tetragonal Sr2ScO3F [P4/nmm], p-type conduction by HSE06 + SOC => Seebeck coefficient at 300 K and a carrier concentration of 1e+18 cm⁻³ 619 μV/K, Seebeck coefficient at 300 K and a carrier concentration of 1e+19 cm⁻³ 421 μV/K, Seebeck coefficient at 300 K and a carrier concentration of 1e+20 cm⁻³ 222 μV/K, Seebeck coefficient at 300 K and a carrier concentration of 1e+21 cm⁻³ 49 μV/K
monoclinic Ba5B4O10F2 [C2/c], conduction-band electrons by HSE06 + SOC => Seebeck coefficient at 900 K and a carrier concentration of 1e+18 cm⁻³ -631 μV/K, Seebeck coefficient at 900 K and a carrier concentration of 1e+19 cm⁻³ -434 μV/K, Seebeck coefficient at 900 K and a carrier concentration of 1e+20 cm⁻³ -244 μV/K, Seebeck coefficient at 900 K and a carrier concentration of 1e+21 cm⁻³ -76 μV/K
Be3Mo/SiO2 interface by r2SCAN (remark: a learned potential made the glass) => effective work function 3.755 eV, work function Φ of the detached electrode 4.113 eV
I41/amd Sn(110) on Pnma SrCaSi(001) by r2SCAN+rVV10 => shortest distance across the interface 2.59 angstrom, interfacial dipole energy 2.07 eV
Mg4Zn3Sb2O12 [C2/c] by r2SCAN => E above hull 2 meV atom⁻¹, crystal binding energy relative to isolated atoms 4.56 eV per atom, ρ 5.16 g/cm3, energy of formation including the spin-orbit interaction -2.158 eV per atom
orthorhombic Sr2Ga2Bi [Cmmm], +2% biaxial strain in the (001) plane by r2SCAN => longest Bi–neighbour distance in the first coordination sphere 3.198 angstrom, strain along the (001) plane normal -1.652 %
tetragonal Ba2BiHfO6 [I4/m] by r2SCAN => bare Drude plasma energy 2.58 eV, lowest unscreened intraband plasma energy over electric-field directions 2.49 eV, ħω of the lowest plasmon 1.21 eV, onset of interband transitions 2.07 eV, energy width of the transparent range above the plasmon 0.86 eV, percentage of solar radiation absorbed by an opaque slab 77 %
FeB-type hafnium monosilicide(0 0 1) surface, outermost layer HfSi, subsurface HfSi by r2SCAN => work function Φ 3.74 eV
Ba4N2HCl [R-3m] by r2SCAN+rVV10 => E above hull 11 meV atom⁻¹, crystal binding energy relative to isolated atoms 3.96 eV per atom, ρ 5.02 g/cm3
LaCo2B2 [I4/mmm], at 6 GPa by PBEsol => bulk resistivity at room temperature 17.9 μΩ-cm [experimental value: LaCo2B2 (I4/mmm) at ambient pressure: resistivity = 70 μΩ cm (polycrystal, 300 K, DC four-probe)]
orthorhombic AgCNS [Pnnm], -3% biaxial strain in the (001) plane by r2SCAN => lowest optical phonon frequency at Γ (imaginary shown as negative) 10.18 1/cm, ε∞ (isotropic average) 3.711, long-wavelength index of refraction (isotropic average) 1.926
Tl2Cu2SnS4 [Ibam] by r2SCAN => enthalpy of formation -0.41 eV per atom
hexagonal Sc2MnGa3 [P63/mmc] by r2SCAN => magnetic moment at the Sc site -0.45 μB, magnetic moment at the Mn site 3.47 μB
hexagonal Ga2TeS [P63mc] by MACE-MPA-0+D3(BJ) (machine-learned potential) => lowest optical phonon frequency at Γ (imaginary shown as negative) 21.66 1/cm
rhombohedral CsKGa2Br8 [R-3] by r2SCAN+rVV10 => dNN(Ga–Br) 2.33 angstrom, dNN(K–Br) 3.27 angstrom, dNN(Cs–Br) 3.75 angstrom
cubic ZrRhGe(1 1 1) surface [F-43m] by r2SCAN => surface formation energy 1.49 J/m²
α-cupric molybdate, temperature: 300 by Boltzmann equation in PET-OMat, on a structure that the potential relaxed and DFT didn't (remark: without scattering by spins) => average κL at 300 K (MLIP, BTE) 1.07 W/(m·K), lattice thermal conductivity along the most conductive direction at 300 K from the Boltzmann transport equation with a machine-learned potential 1.46 W/(m·K), smallest principal value of the MLIP-based BTE lattice thermal conductivity tensor at 300 K 0.64 W/(m·K), max/min LTC anisotropy at 300 K (MLIP-BTE) 2.28, average isotopically pure lattice thermal conductivity at 300 K (BTE, machine-learning potential) 1.07 W/(m·K), aa component of the lattice thermal conductivity tensor at 300 K (phonon Boltzmann equation, ML interatomic potential) 1.38 W/(m·K)
tetragonal W2Mo5 [I4/mmm], neutral W_Mo (next to 8 W), 35-atom cell by PBEsol => DOS within ~0.4 eV of EF 0.586 states/eV per atom
orthorhombic ZnPt2RhO6 [Cmmm] by r2SCAN => unsigned on-site spin magnetic moment (Rh, w/ SOC) 0.23 μB, total spin magnetic moment with spin-orbit coupling 0.39 μB per formula unit
LiCuCO3 [P21/c], Cu on Li's site by r2SCAN with HSE06 band edges => zero-phonon line (ZPL) for hole capture at q = -2 2.08 eV, classical barrier for nonradiative hole capture in charge state -2 0.28 eV, Eem (radiative h⁺ capture, initial charge -2) 1.07 eV
Rh4BiSb12 [Im-3] by r2SCAN (remark: metallic, and in good metals electrons carry most of the heat) => B/G ratio 1.88, longitudinal wave velocity 4.43 km/s, shear sound velocity 2.47 km/s, Debye sound velocity vD 2.75 km/s, characteristic Debye temperature Θ 283 K, minimum lattice thermal conductivity 0.62 W/(m·K)
monoclinic Na3SnSi3O9F [C2/m] by r2SCAN => rms displacement of Na along the a axis at 298 K 0.134 angstrom, u_rms(Na) along b at 298 K 0.136 angstrom, rms thermal displacement of Na atoms parallel to c at 298 K 0.117 angstrom, rms displacement of Sn along the a axis at 298 K 0.067 angstrom, u_rms(Sn) along b at 298 K 0.068 angstrom, rms thermal displacement of Sn atoms parallel to c at 298 K 0.066 angstrom
triclinic C12H14I2N2O8 [P-1] by r2SCAN+rVV10 => cell volume per atom 10.8 Å³/atom [experimental value: volume = 11.61 Å³/atom (298 K, diffraction)]
triclinic Sr3Ag8TiNb3O13(1 1 1) surface [P-1] by r2SCAN+rVV10 => surface formation energy 1.24 J/m²